First-principles data

Zr₂Fe₁₂P₇ (space group P6̄, no. 174) by r2SCAN meta-GGA => volume per atom 11.7 Å³ per atom; vs experimental value: volume = 12.00 Å³/atom (diffraction)
Y₃AlO₆ (space group Cmc2₁, no. 36) by r2SCAN+rVV10 => volume per atom 12.9 Å³ per atom
BiAsS₃ (space group P2₁2₁2₁, no. 19) by r2SCAN+rVV10 => volume per atom 24.3 Å³ per atom
SnGe5Si (space group P-1) by r2SCAN meta-GGA => volume per atom 23.9 Å³ per atom